First-principles data

crystal, space group, case, functional, result, expt.
trigonal PbHg2SeTe2, "P3m1, no. 156", -, PBE0, theoretical minimum direct band gap 1.188 eV, -
ferroelectric LiNbO3, R3c, -1% biaxial strain in the (11-20) plane, DD-r2SCANH, theoretical minimum direct band gap 5.837 eV, unstrained LiNbO3 (R3c): smallest direct gap 4.12 eV (optical absorption)
open-framework Si (Si24), Cmcm, +1.12% shear strain between [010] and [001], HSE06, theoretical minimum direct band gap 1.092 eV; E_strain 0.326 meV/atom; τ_shear 0.431 GPa, "unstrained Si (Cmcm): smallest direct gap 1.51 eV (single crystal, optical absorption)"
cubic BeHg3S4, "P-43m, no. 215", -, WC, theoretical minimum direct band gap 0.502 eV, -
tetragonal RbAgS, "P4/nmm, no. 129", -, r2SCAN0, theoretical minimum direct band gap 2.668 eV, -
orthorhombic ZnGeO3, "Amm2, no. 38", -, DD-r2SCANH, theoretical minimum direct band gap 5.217 eV, -
trigonal Ca2PbSe3, "P-3m1, no. 164", -, OFR2, theoretical minimum direct band gap 1.903 eV, -
Ba4Zr3TiO12, P4/mmm, at 6 GPa, HSE03, theoretical minimum direct band gap 3.192 eV, -
HfTi2SiC4, P3m1, "(11-20) surface, 5.0 Å film", HISS, theoretical minimum direct band gap 1.534 eV, -
SnGeSi2O8, Pm, on the lattice of TiGeSi2O8, PBEsol, theoretical minimum direct band gap 2.839 eV, -
monoclinic NaSnCl3, "Cm, no. 8", -, HSE06, theoretical minimum direct band gap 4.178 eV, -
rhombohedral GaSb, "R-3m, no. 166", -1% uniaxial strain parallel to [0001], HSE06, theoretical minimum direct band gap 0.821 eV, "unstrained GaSb (sphalerite, F-43m): band gap 0.72 eV"